Simulation summary

La4RhTe3 [P2/c] was studied in r2SCAN+rVV10, where its electrons per atom (filled shells, La 5d) equals 2.1, its band centre from the Fermi level (filled shells, La 5d) equals -2.59 eV, its electrons per atom (filled shells, La 4f) equals 0.2, its band centre from the Fermi level (filled shells, La 4f) equals -2.30 eV, its electrons per atom (filled shells, Rh 4d) equals 8.3 and its band centre from the Fermi level (filled shells, Rh 4d) equals -2.55 eV. Within TM, YPdAs [P6_3mc] is found to have a formation energy of -1.2 eV per atom. Within HSE06 with spin–orbit coupling, TeSe2 [P2_1] is found to have a undoped conductivity over relaxation time (best conducting, 600 K) of 4.4e-05 ×10¹⁸ per Ω m s, a undoped conductivity over relaxation time (best conducting, 900 K) of 0.0054 ×10¹⁸ per Ω m s, a undoped conductivity over relaxation time (second, 600 K) of 3.8e-05 ×10¹⁸ per Ω m s, a undoped conductivity over relaxation time (second, 900 K) of 0.0044 ×10¹⁸ per Ω m s, a undoped conductivity over relaxation time (third, 600 K) of 2.9e-05 ×10¹⁸ per Ω m s and a undoped conductivity over relaxation time (third, 900 K) of 0.0035 ×10¹⁸ per Ω m s. Within DFT-HSE06, a carbon–arsenic defect pair (C_As–As_B) in cubic BAs [F-43m] (remark: As_B–C_As can rearrange into a lower defect) is found to have a net spin moment (charge -1) of 0 μB. Pmc21 InGaN2(100) [wurtzite (11-20)] on I-42m Cu2ZnGeSe4(001) was studied in r2SCAN+rVV10, where its work of separation equals 1.30 J/m², its shortest distance across equals 1.91 Å and its interface dipole equals 0.14 eV. Within DFT-r2SCAN, Pb4S2SeTe [Cm] (remark: without LO-TO splitting) is found to have a highest zone-center phonon frequency of 194 cm⁻¹. InAl2BSb4 [P3m1] was studied in MACE-MPA-0 (machine-learned potential), where its lowest optical phonon at the zone centre (negative if imaginary) equals 34.23 cm⁻¹. Ba2Bi2S5 [C2/m] was studied in r2SCAN+rVV10, where its isochoric specific heat at 298 K equals 0.252 J/(g K). LiTeOF5 [P-1] was studied in DFT-r2SCAN, where its bulk modulus equals 10 GPa. Within DFT-r2SCAN, ZnHfN2 [P3m1] is found to have a lattice thermal conductivity in its best direction at 300 K by the Boltzmann equation in r2SCAN of 9.53 W/(m K). Within DFT-r2SCAN, antifluorite Mg2Ge [Fm-3m] (temperature: 300 K) is found to have a lattice thermal conductivity of 10 W/(m K), an isotopically pure lattice thermal conductivity of 11 W/(m K), a lattice thermal conductivity in 100 nm grains of 7.2 W/(m K), a lattice thermal diffusivity of 5.6 mm²/s, an isochoric heat capacity of 1.78 MJ/(m³ K) and a heat capacity weighted anharmonic linewidth percent of frequency of 1.2. Experimentally, it has a thermal conductivity of 6.6 W/(m K) (300 K). Sr2TiMoO6 [C2/m] was studied in r2SCAN+U (remark: has imaginary modes), where its most imaginary phonon frequency equals -45 cm-1 and its highest phonon frequency equals 814 cm-1. TlC3H2Se [P-1] was studied in HSE06 with spin–orbit coupling, where its undoped conductivity over relaxation time (900 K) equals 0.00012 ×10¹⁸ per Ω m s. CoNiBe2 [P4/mmm] was studied in r2SCAN+rVV10, where its formation energy equals -0.3 eV per atom. Within r2SCAN+rVV10, ordered Sr0.5Ca0.5Te [R-3m] is found to have an electron mass (in the ab plane) of 0.36 m_e and an electron mass (along c) of 0.36 m_e. Within DFT-r2SCAN, Ti2Zn2Ga [Cmmm] is found to have a states at the Fermi level per eV per atom of its element (Ti 3d) of 1.24, a states at the Fermi level per eV per atom of its element (Zn 3d) of 0.012, a states at the Fermi level per eV per atom of its element (Ga 4s) of 0.018 and a states at the Fermi level per eV per atom of its element (Ga 4p) of 0.12. Within DFT-r2SCAN, CaNiCuZn [R3m] is found to have a plasma frequency of 5.55 eV, a rms Fermi velocity of 6.76 ×10⁵ m/s, a resistivity times mean free path of 11.2 ×10⁻¹⁶ Ω m², a lowest plasma frequency of 3.44 eV, a highest plasma frequency of 6.35 eV and a resistivity times mean free path along best axis of 8.88 ×10⁻¹⁶ Ω m². Within DFT-r2SCAN, SrLa8Co4 [I4/m] is found to have a volume of 32 Å³ per atom. Within r2SCAN+U+rVV10, Ti2IBr2Cl [Pmn21] is found to have an electron mass within layers of 3.6 m_e, an electron density of states mass of 4.5 m_e, an effective density of conduction states at 300 K of 2.4e+20 per cm³, a distance to the next conduction band of its spin of 0.04 eV, a hole mass of 9.2 m_e and a hole mass within layers of 6.1 m_e. Within r2SCAN0, Pb5ZnS5Te [Cm] is found to have a volume of 28 Å³ per atom. Within DFT-r2SCAN, ScPd6Sn [P4/mmm] is found to have a field gradient Vzz (Sc) of -1.16 ×10²¹ V/m², a field gradient's asymmetry (Sc) of 0.00, a quadrupole coupling size (Sc) of 6.15 MHz, a highest NQR line (Sc) of 1.32 MHz, a field gradient Vzz (Sn) of 2.55 ×10²¹ V/m² and a field gradient's asymmetry (Sn) of 0.00. Within DFT-r2SCAN, MgPd6Zn5 [Cmmm] is found to have a states at the Fermi level of 0.21 per eV per atom. TiW3CN3 [Amm2] was studied in PBEsol+DMFT, where its largest lasting moment of a d shell in the paramagnet equals 0.039 μB, its largest instantaneous moment of a d shell equals 1.457 μB and its mass enhancement of the quasiparticles equals 1.013. Within r2SCAN+rVV10, K4Ce3HfS8 [R-3m] is found to have a volume of 26 Å³ per atom. Within DFT-r2SCAN, Ta3Si [I-4] is found to have a formation energy of -0.5 eV per atom. In experiments on Ta3Si (P42/n), the formation enthalpy is -37 kcal/mol (298 K). thortveitite-type Mn2As2O7 was studied in DFT-r2SCAN (remark: not the ground state), where its lowest optical phonon at the zone centre (negative if imaginary) equals -66.62 cm⁻¹. Lithium in an interstitial position (Li_i) in V2O3(SeO4)2 [C2/c] was studied in DFT-HSE06, where its transition level above valence band (+1/0) equals 2.58 eV and its transition level below conduction band (+1/0) equals 1.15 eV. Within r2SCAN+rVV10 shifted to the HSE06 gap, NaGa(NH2)4 [P2_1/c] is found to have a refractive index at long wavelengths of 1.59, an electronic permittivity of 2.52, a refractive index at 589 nm of 1.61, a birefringence at long wavelengths of 0.029, a birefringence at 589 nm of 0.035 and a Abbe number of 40. Y2ZrGaN [P4/mmm] was studied in DFT-r2SCAN, where its mean Bader charge (Y) equals 1.50 e, its mean Bader charge (Zr) equals 1.05 e, its mean Bader charge (Ga) equals -1.98 e and its mean Bader charge (N) equals -2.07 e. Mg6FeO8 [Fm-3m] was studied in r2SCAN+U shifted to the HSE06 gap, where its refractive index at long wavelengths equals 1.87, its electronic permittivity equals 3.51, its refractive index at 589 nm equals 1.92, its Abbe number equals 22, its onset of direct absorption at 1 per μm equals 4.13 eV and its computed onset above band gap equals 0.74 eV. Li2CeBiS4 [P2/m] was studied in DFT-r2SCAN, where its magnetisation equals 0.066 T. Within MACE-MPA-0 (machine-learned potential), In4BAs2PSb2 [Cm] ((001) biaxial strain, ε∥ = -2.4%, ε⊥ = 0) (remark: without LO-TO splitting) is found to have a highest zone-center phonon frequency of 478 cm⁻¹.